Computed values

Crystal, Symmetry, Case, Method, Remark, Result, measured
monoclinic KZn(BH4)Cl2, P2_1/m, "(10-1) surface plane, Cl termination above H and ZnBH2", DFT (r2SCAN), -, surface energy per unit area 0.12 J/m², -
trigonal GaAl5N3As3, P3m1, -, DFT (r2SCAN), -, volume 16.0 Å^3/atom, -
defect chalcopyrite ZnIn2Se4, -, -, GW (G0W0 from r2SCAN), -, "calculated smallest direct band-gap energy Eg,dir 2.22 eV; QP weight at the VBM 0.77; Z_CBM 0.80; calculated fundamental gap including spin–orbit effects 2.09 eV; calculated direct gap Eg,dir with spin-orbit coupling included 2.09 eV", "smallest direct gap = 1.82 eV (thiogallate, 300 K, optical), band gap = 1.82 eV"
FeCo5, -, "(010)-oriented slab, ~10 Å thick, outermost Co replaced by Pt", hybrid DFT (HSE06), -, calculated energy gap 0.00 eV, -
rhombohedral BaTiF6, R-3m, CB electrons, r2SCAN + spin-orbit coupling, "The electrons are so heavy that they may hop rather than move in bands, which the calculation assumes", absolute Seebeck coefficient S(T = 300 K) at doping level N = 1e+18 cm⁻³ -784 μV K⁻¹; absolute Seebeck coefficient S(T = 300 K) at doping level N = 1e+19 cm⁻³ -586 μV K⁻¹; absolute Seebeck coefficient S(T = 300 K) at doping level N = 1e+20 cm⁻³ -388 μV K⁻¹; absolute Seebeck coefficient S(T = 300 K) at doping level N = 1e+21 cm⁻³ -192 μV K⁻¹, -
CaInSe2, P4/mmm, -, r2SCAN+rVV10, -, N(EF) 0.28 per eV per atom, -
hexagonal La2O3, -, point defect O_i, hybrid DFT (HSE06), the host may rearrange around O_i(+2), spin magnetic moment in the +2 charge state 0 Bohr magnetons, -
CaSiN2, Pbca, -, hybrid DFT (HSE06), -, formation energy per atom -1.30 eV/atom, -
tetragonal Ba2AgSbO6, I4/m, under uniaxial strain of -2.4% in the [001] direction, revTPSS, doubtful, hole effective mass mh* harmonically averaged over directions 1.727 mₑ, -
monoclinic Ca5Al4, C2/m, -, DFT (r2SCAN), -, G 20.1 GPa; Young's modulus 50.3 GPa; Poisson's ratio 0.25; crystal density 1.93 g/cm3; bulk modulus B 32.6 GPa; Ranganathan–Ostoja-Starzewski anisotropy index 0.98, -
orthorhombic Mg2ZnO3, Immm, -, DFT (r2SCAN), -, crystal density 4.75 g/cm3; energy above the lowest-energy combination of other phases 30 meV/atom; crystal binding energy relative to isolated atoms 4.73 eV/atom, -
monoclinic PdPt2PTe, P2_1/m, -, DFT (PBEsol), -, DOS within ~0.2 eV of EF 0.438 states/eV per atom, -